Within DFT-LDA, a sheet of PbSnS2 (space group Amm2) (2 layers) is found to have a cleaving energy of 0.47 J m⁻².
In the lab, KLiSe (P4/nmm) shows a volume of 24.62 Å³/atom (diffraction). KLiSe (space group P4/nmm) was studied in r2SCAN meta-GGA, where its atomic volume equals 24.4 Å³/atom.
Within PBE+D3(BJ), ordered Ba$_{0.5}$Sr$_{0.5}$O$_{10}$ (space group P422, #89) is found to have a D(E) averaged from about 0.4 eV below to about 0.4 eV above E$_{F}$ of 0.589 states/eV per atom and an E$_{mix}$ (ref. BaO$_{10}$ and SrO$_{10}$, both P4/mcc) of 1.099 meV atom⁻¹.
A 2D sheet of InSe (indium monoselenide) (space group R3m, #160) (3 ML) was studied in PBE+D3(BJ), where its cleaving energy equals 0.31 J m⁻².
Within HSE06 hybrid DFT, RbAuO$_{2}$ (space group Cmcm, #63) is found to have a calculated band-gap energy of 3.30 eV.
Measurements on GaAs (F-43m) find a volume of 22.59 Å³/atom (diffraction). Within DFT-LDA, zincblende gallium arsenide is found to have an atomic volume of 22.1 Å³/atom.
CaScSiH (space group P$\bar{6}$m2, #187) was studied in DFT-LDA, where its minimum optical phonon frequency ω$_{min}$ at the Γ point (imaginary modes negative) equals 119.5 1/cm.
In the lab, LiNO3 (R-3c) shows a formation enthalpy of -482.9 kJ/mol, or -1.001 eV/atom (298.15 K, National Bureau of Standards evaluation of thermochemical measurements). LiNO3 (space group #167) was studied in LAK (remark: doubtful: it includes the strain energy of another functional's geometry), where its heat of formation equals -1.06 eV per atom.
Within DFT (PBEsol), Sc$_{2}$InN$_{3}$ (space group I4/mmm, #139) (under biaxial strain of -0.75% in the (001) plane) is found to have a minimum optical phonon frequency ω$_{min}$ at the Γ point (imaginary modes negative) of 134.7 1/cm, a lattice thermal conductivity (κ$_{xx}$ + κ$_{yy}$ + κ$_{zz}$)/3 at 300 K of 17.38 W/mK, a phonon thermal conductivity κ$_{ph}$ in the plane normal to c at 300 K of 20.14 W/mK and an average lattice thermal conductivity of the isotopically pure crystal at 300 K of 17.40 W/mK.
When TiCl3 (R-3) is measured, the volume is 24.04 Å³/atom (diffraction). α-titanium trichloride (space group R$\bar{3}$, #148) was studied in r2SCAN+D3(BJ) (remark: doubtful: the run may have ended in a false, metastable or unconverged electronic or spin state), where its atomic volume equals 22.4 Å³/atom.
Within DFT (PBE), MgHg3Sn2Se8 (space group C2) (remark: doubtful) is found to have a hole eff. mass (directional harmonic avg.) of 0.183 mₑ.
Within DFT (PBEsol), TiNbSi (space group P3m1) is found to have a D(E) averaged from about 0.2 eV below to about 0.2 eV above E$_{F}$ of 0.739 states/eV per atom, an average electron speed at the Fermi level of 3.782 10⁵ m/s, a C11 of 157.9 GPa, a C12 of 94.42 GPa, a C13 of 131.3 GPa and a C33 of 209.6 GPa.
Within r2SCAN+rVV10, La$_{2}$SeBr$_{2}$ (space group R$\bar{3}$m, #166) is found to have a heat of formation of -2.16 eV per atom.
LaGdO3 (space group P3m1) was studied in r2SCAN meta-GGA, where its decomposition energy ΔE$_{d}$ (compound minus competing phases) equals 30 meV atom⁻¹.
Within PBE+D3(BJ), a 2D sheet of CuI (copper(I) iodide) (space group P3m1, #156) (3 ML) is found to have a cleaving energy of 0.34 J m⁻².
HoH (holmium monohydride) (space group P4$_{2}$/mmc, #131) was studied in r2SCAN meta-GGA, where its density equals 8.30 g/cm³ and its DOS at the Fermi level equals 0.56 per eV per atom.